Simulation summary

Q: What does PET-OMat-S (machine-learned potential) give for CdAlPSe (space group R3m) (on the lattice of ZnAlPSe) (remark: without LO-TO splitting)?
A: The maximum zone-center phonon frequency (no LO-TO splitting) is 452 cm-1.

Task: estimate the r2SCAN+U result for In2VF4 (space group Pbam).
Answer: E_form -2.28 eV atom⁻¹

Task: estimate the r2SCAN shifted to the HSE06 gap result for PbTe5O11 (space group C2/c).
Answer: direct absorption edge (α = 1 μm⁻¹) 4.36 eV, calculated absorption onset energy minus bandgap 0.00 eV, direct absorption edge (α = 10 μm⁻¹) 4.69 eV, coefficient of direct absorption for 589 nm light 0.00 per μm and limiting efficiency of a 0.5-micrometre-thick solar cell based on the direct absorption spectrum 0.0 %

Q: What does r2SCAN+rVV10 give for Tl3Ce2ScS6 (space group C2/m)?
A: The Nv at 300 K is 1.2e+21 per cm³, the ΔE to next VB (same spin) is 0.00 eV and the absolute energy difference between the majority- and minority-spin VBMs is 0.96 eV.

Q: What does r²SCAN give for a (01-15)-oriented ZnHfO3 surface (space group R-3c)?
A: The E_surf is 1.41 J/m^2.

Q: What does r²SCAN give for CuSc2InS4 (space group Cmcm)?
A: The electron occupation of the 3d subshell per copper atom is 9.7, the mean energy of the filled copper 3d states measured from the valence band edge is -2.94 eV, the electron occupation of the 3d subshell per scandium atom is 1.6, the electron occupation of the 5s subshell per indium atom is 1.8, the mean energy of the filled indium 5s states measured from the valence band edge is -3.23 eV and the electron occupation of the 5p subshell per indium atom is 1.0.

Task: estimate the r2SCAN+rVV10 result for Si60N13H27 glass (ρ = 1.966 g/cm³) (remark: a learned potential made the glass).
Answer: average Born effective charge of H -0.45 e, average Born effective charge of N -2.81 e and average Born effective charge of Si 0.80 e

Q: What does r2SCAN+rVV10 give for SrFeC (space group P4/nmm)?
A: The CIE L* is 73, the CIE a* is 3, the colour coordinate b* is 16 and the C* value in CIELAB color space is 16.

Q: What does r²SCAN give for Rb3Bi(AsO4)2 (space group P-3m1)?
A: The V/N is 17.8 Å3/atom.

Task: estimate the r²SCAN result for Pt5Zn2Si (space group Pbam).
Answer: unscreened intraband plasma energy 3.33 eV, smallest principal Drude plasma energy ħω_p 2.89 eV, lowest bulk plasmon energy 18.56 eV, −ε1/ε2 at 633 nm 0.46, solar absorptivity of the opaque material 36 % and light transmittance τv of a 10 nm layer 21 %

Q: What does r²SCAN give for LaCrTeO6 (space group P-31c)?
A: The mass density is 5.71 g cm⁻³, the decomposition energy (negative if stable) is -32 meV atom⁻¹ and the cohesive energy per atom is 5.32 eV atom⁻¹.

Q: What does LDA give for TiAl2 (space group P6222)?
A: The V/N is 16.1 Å3/atom.
In the lab, TiAl2 (Cmmm) shows a volume of 16.09 Å³/atom (diffraction).

Task: estimate the HSE06 result for LaCuGe (space group P63/mmc).
Answer: calculated E_gap 0.00 eV

Q: What does r2SCAN+rVV10 give for Nb3SeI6Br (space group P3m1)?
A: The average QTAIM charge of Nb is 1.33 e, the average QTAIM charge of Se is -0.76 e, the average QTAIM charge of I is -0.43 e and the average QTAIM charge of Br is -0.63 e.

Task: estimate the r2SCAN+rVV10 result for AuBi (space group Fm-3m).
Answer: NN Au–Bi separation 2.92 Å

Q: What does r2SCAN+U give for the (10-11) facet of rhodochrosite (manganous carbonate) (space group R-3c) (terminated by a half-occupied layer of MnO2, with CO beneath)?
A: The Mn surface-atom displacement along the outward normal, referenced to the slab center is -0.30 Å.

Task: estimate the r²SCAN result for BaPd2GaAl2 (space group Cmcm).
Answer: 450 nm reflectance 51 %, 550 nm reflectance 56 %, 633 nm reflectance 55 % and 650 nm reflectance 54 %

Task: estimate the r2SCAN + spin-orbit coupling result for electrons in Zn2TiO4 (space group Imma).
Answer: Seebeck coefficient (1e+18 cm⁻³ doping, 300 K) -506 μV K⁻¹, Seebeck coefficient (1e+19 cm⁻³ doping, 300 K) -311 μV K⁻¹, Seebeck coefficient (1e+20 cm⁻³ doping, 300 K) -139 μV K⁻¹ and Seebeck coefficient (1e+21 cm⁻³ doping, 300 K) -56 μV K⁻¹

Task: estimate the r2SCAN+rVV10 result for cubic HoTe (100)/cubic Cu2O (111).
Answer: shortest interatomic distance across the interface 2.04 Å and interface dipole potential step ΔV -1.26 eV

Q: What does r²SCAN give for Pd7BiSb2 (space group I4/mmm)?
A: The Pd 4d partial density of states at the Fermi level per eV per Pd atom is 0.42, the Bi 6s partial density of states at the Fermi level per eV per Bi atom is 0.081, the Bi 6p partial density of states at the Fermi level per eV per Bi atom is 0.74, the Sb 5s partial density of states at the Fermi level per eV per Sb atom is 0.065 and the Sb 5p partial density of states at the Fermi level per eV per Sb atom is 0.61.

Task: estimate the r2SCAN+U result for Ni2HfSnO6 (space group R3).
Answer: energy above the hull (EAH) 44 meV atom⁻¹, mass density 7.61 g cm⁻³ and E_form (SOC) -2.206 eV atom⁻¹

Q: What does r2SCAN + spin-orbit coupling give for Ba2Pb (space group Pnma) (remark: The undoped crystal's own electrons and holes change the coefficient by 10 μV/K or more up to 10¹⁸ per cm³ at 300 K, up to 10¹⁹ at 600 K and up to 10²⁰ at 900 K, and the second set's often at heavier doping and lower temperature too. Those values, of which some even have their sign reversed, hang on the gap, and on giving electrons and holes the same relaxation time. r2SCAN usually makes a gap too narrow)?
A: The undoped electrical conductivity over relaxation time at 300 K is 0.052 ×10¹⁸ per Ω m s, the undoped electrical conductivity over relaxation time at 600 K is 0.64 ×10¹⁸ per Ω m s and the undoped electrical conductivity over relaxation time at 900 K is 1.9 ×10¹⁸ per Ω m s.

Q: What does r2SCAN with HSE06 band edges give for fluorine at the sulfur position (FS) in CuCdGaS3 (space group Cm) (site 2a at 0.51 0 0.23, in the growth that favours it most)?
A: The formation energy at the VBM for charge state +1 is 0.37 eV, the formation energy at the VBM for charge state 0 is 1.77 eV and the formation energy at the VBM for charge state -1 is 3.16 eV.

Task: estimate the r2SCAN+rVV10 result for CaSm16Zn7Sb32 (space group I-42m) (no spin).
Answer: V/N 27.3 Å3/atom

Task: estimate the r2SCAN+rVV10 with HSE06 band edges result for a film of cubic HfMo2 (110) on cubic CdS (110) (remark: this method failed a lab check: a barrier's change between two metals on one substrate).
Answer: Schottky barrier to the conduction band -0.101 eV and Schottky barrier to the valence band 2.21 eV

Q: What does r2SCAN with HSE06 band edges give for a hydrogen interstitial defect (H(i)) in diyttrium trisulfide (space group Pnma) (in the growth that favours it most)?
A: The formation energy at the VBM for charge state +1 is 0.05 eV and the formation energy at the VBM for charge state -1 is 2.50 eV.

Task: estimate the HSE06 result for CuTeF6 (space group C2/c).
Answer: highest Cu on-site moment magnitude within atom-centered spheres 0.83 Bohr magnetons

Task: estimate the r²SCAN result for Sc4NiRh3 (space group P4/mmm).
Answer: real part of the dielectric constant at a wavelength of 633 nm -5.1 and ε2 at 633 nm 9.7

Task: estimate the r2SCAN + spin-orbit coupling result for Rb2Na4P6O18·6H2O (space group P-1).
Answer: r2SCAN band gap with spin-orbit coupling 5.90 eV

Task: estimate the r²SCAN result for Sc2AlN3 (space group P-3m1) (+2.4% biaxial strain in the (0001) plane).
Answer: lowest ω_opt(Γ) (< 0 if imaginary) 177.8 cm-1, lattice thermal conductivity at 300 K, averaged over x, y and z 12.51 W/(m K), phonon thermal conductivity along the c-axis at 300 K 14.02 W/(m K) and average κL at 300 K (isotopically pure) 12.51 W/(m K)

Q: What does HSE06 + spin-orbit coupling give for mobile holes (h⁺) in Sr2Sc2(B2O5)(BO3)2 (space group P-1)?
A: The Seebeck coefficient (1e+18 cm⁻³ doping, 300 K) is 683 μV K⁻¹, the Seebeck coefficient (1e+19 cm⁻³ doping, 300 K) is 485 μV K⁻¹, the Seebeck coefficient (1e+20 cm⁻³ doping, 300 K) is 290 μV K⁻¹ and the Seebeck coefficient (1e+21 cm⁻³ doping, 300 K) is 110 μV K⁻¹.

Task: estimate the TASK result for ordered Mg0.5Zn0.5O (space group P4/nmm).
Answer: calculated smallest direct gap 4.806 eV
As measured, Mg0.5Zn0.5O (alloy, P63mc) has a band gap of 4.5 eV (film).